DFT results

According to r²SCAN, CaAu2AlSi in I-4m2 has a quadrupole coupling size (Al) of 5.17 MHz, a highest NQR line (Al) of 1.55 MHz, a field gradient Vzz (Si) of -1.02 ×10²¹ V/m² and a field gradient's asymmetry (Si) of 0.00. According to r²SCAN, Ba₂Rh₅Ge₄ in Fmmm has an interband ε2 (0.5 eV) of 81, an interband ε2 (0.75 eV) of 34, an interband ε2 (1 eV) of 23, an interband ε2 (1.25 eV) of 25, an interband ε2 (1.5 eV) of 15 and an interband ε2 (2 eV) of 13. At the r²SCAN level, Mg₄Ir₂InGe in P6̄m2 shows a width of hyperbolic range of 0.00 eV and a mean interband ε2 from 800 to 2500 nm of 19. According to r²SCAN, WMoCr₂ in Fm3̄m has a permittivity at 633 nm (ε1) of 7.1 and a permittivity at 633 nm (ε2) of 33. According to r²SCAN, La₂Au₄Al₃Si in P4̄m2 has an interband ε2 (0.5 eV) of 57, an interband ε2 (0.75 eV) of 31, an interband ε2 (1 eV) of 27, an interband ε2 (1.25 eV) of 19, an interband ε2 (1.5 eV) of 17 and an interband ε2 (2 eV) of 17. According to r²SCAN, a Bi-on-Te substitution (site 2 of 3) in In₄HgTe₃ in P2/c (1 in 12) has a lattice constant a of 7.605 Å, a lattice constant b of 8.816 Å, a lattice constant c of 7.599 Å, a mean distance from the doped site to its 6 nearest neighbours of 3.118 Å and a change in volume per atom of 0.006 %. According to HSE, Cd₃ZnO₄ in P4̄3m (+0.5% biaxial strain in the (110) plane) has a lowest optical phonon at the zone centre (negative if imaginary) of 83.74 cm⁻¹. At the optPBE-vdW level, RbCdInCl6 in P312 shows a volume of 31.3 Å³ per atom. According to PET-OMat-S (machine-learned potential), B₇N₆P in R3m has a lowest optical phonon at the zone centre (negative if imaginary) of 173.3 cm⁻¹. At the HSE06 + SOC level, holes in Ruddlesden–Popper Cs₂SnI₂Cl₂ shows a Seebeck coefficient at 600 K (doping 1e+18 per cm³) of 490 μV/K, a Seebeck coefficient at 600 K (doping 1e+19 per cm³) of 292 μV/K and a Seebeck coefficient at 600 K (doping 1e+20 per cm³) of 102 μV/K. When ZrNi5 (F-43m) is measured, the formation enthalpy is -209.9 kJ/mol (powder, calorimetry). According to r²SCAN, ZrNi₅ in Cmmm has an energy of formation of -0.21 eV per atom. According to r²SCAN, the HfCo₃B₂(101̄1) surface in P6/mmm (no spin) has a work function of 4.67 eV. At the r²SCAN level, Ca₅Zr₃F₂₂ in P2₁2₁2 shows a highest polar longitudinal frequency of 604 cm-1. At the r²SCAN level, RbNb₃Se₃ in P2₁/m shows a density of 5.44 g/cm³, an energy above competing phases of 15 meV/atom, a cohesive energy of 4.90 eV/atom and a states at Fermi level of 0.44 per eV per atom. According to r2SCAN + SOC, electrons in Zn2GeSiN4 in P21 has a Seebeck coefficient at 600 K (doping 1e+18 per cm³) of -417 μV/K, a Seebeck coefficient at 600 K (doping 1e+19 per cm³) of -226 μV/K and a Seebeck coefficient at 600 K (doping 1e+20 per cm³) of -78 μV/K. According to r²SCAN, La₆RuGe₂ in P6̄2m has an absorption of a small sphere in water (400 to 700 nm) of 13 μm²/μm³ and an absorption of a small sphere in water (700 to 1350 nm) of 5.7 μm²/μm³.